Computed values

We ran PBE on antifluorite Mg2Si and found that its volume per atom is 21 Å^3/atom. As measured, it has a volume of 21.34 Å³/atom (diffraction).
When fluorite-type AuGa2 (uniaxially strained by +3% along [001]) is calculated with PBEsol, the volume per atom is 19 Å^3/atom. In experiments on unstrained AuGa2 (Fm-3m), the volume is 18.57 Å³/atom (diffraction).
When NaLaS2 (space group P63mc, No. 186) is calculated with r2SCAN+rVV10, the volume per atom is 26 Å^3/atom.
We ran MS2 on cristobalite-type BAsO4 and found that its volume per atom is 11 Å^3/atom. As measured, it has a volume of 11.26 Å³/atom (diffraction).
We ran PBE on wurtzite InN (space group P63mc) (+4.5% biaxial strain in the (0001) plane) and found that its volume per atom is 17 Å^3/atom. In the lab, unstrained InN (P63mc) shows a volume of 15.39 Å³/atom (diffraction).
When PtPb3Bi (space group P42/mnm, No. 136) is calculated with r2SCAN+rVV10, the volume per atom is 27 Å^3/atom.
When Sc2Ir5BeB2 (space group P4/mbm, No. 127) is calculated with r2SCAN, the volume per atom is 13 Å^3/atom.
We ran LDA on Zr2AlGe (space group Amm2, No. 38) and found that its volume per atom is 18 Å^3/atom.